Computed values

scheelite-type lead molybdenum oxide; HSE06; calculated smallest valence-to-conduction band separation at the same k-point: 3.88 eV
PdAgRbF6 (F-43m); HSE06; calculated smallest valence-to-conduction band separation at the same k-point: 2.27 eV
cubic aluminum monophosphide; r2SCANh; calculated smallest valence-to-conduction band separation at the same k-point: 4.44 eV; theoretical density: 2.35 g/cm^3 [experiment: smallest direct gap 3.62 eV (experimental value from Madelung's handbook), density 2.4 g/cm³ (cubic, 300 K)]
Ti2O5C2N2 (P-1); HSE06; calculated smallest valence-to-conduction band separation at the same k-point: 3.42 eV
K3Au3P2 (R-3m); GGA-PBE; calculated smallest valence-to-conduction band separation at the same k-point: 1.14 eV
AuTeI (P21/c); HSE06; calculated smallest valence-to-conduction band separation at the same k-point: 1.21 eV [experiment: optical gap 0.9 eV (approximate value, spectral reflectance)]
lithium monosilicide (I41/a); HSE06; calculated smallest valence-to-conduction band separation at the same k-point: 0.87 eV
Cu2RbBr3 (Cmcm); r2SCAN+rVV10; calculated smallest valence-to-conduction band separation at the same k-point: 2.13 eV
GaLaLi2S4 (I-42m); r²SCAN; calculated smallest valence-to-conduction band separation at the same k-point: 2.69 eV
cubic perovskite RbMgF3 (Pm-3m); HSE06; calculated smallest valence-to-conduction band separation at the same k-point: 9.60 eV; theoretical density: 4.07 g/cm^3; E_compound − E_competing phases: -19 meV atom⁻¹
Ta4Rb2O11 (C2/m); r²SCAN; calculated smallest valence-to-conduction band separation at the same k-point: 4.02 eV
MnFeF6 (C2); r2SCAN+U; calculated smallest valence-to-conduction band separation at the same k-point: 1.24 eV